spinel MgSc<sub>2</sub>Se<sub>4</sub> / HSE06 / theoretical smallest direct gap 2.03 eV / bandgap calculated with spin–orbit coupling (SOC) 1.87 eV [experiment: band gap 2.3 eV (powder, optical absorption), optical gap 2.3 eV (a weak edge, below a stronger one near 2.8 eV, at 295 K, from a Tauc plot of absorption, on a powder)]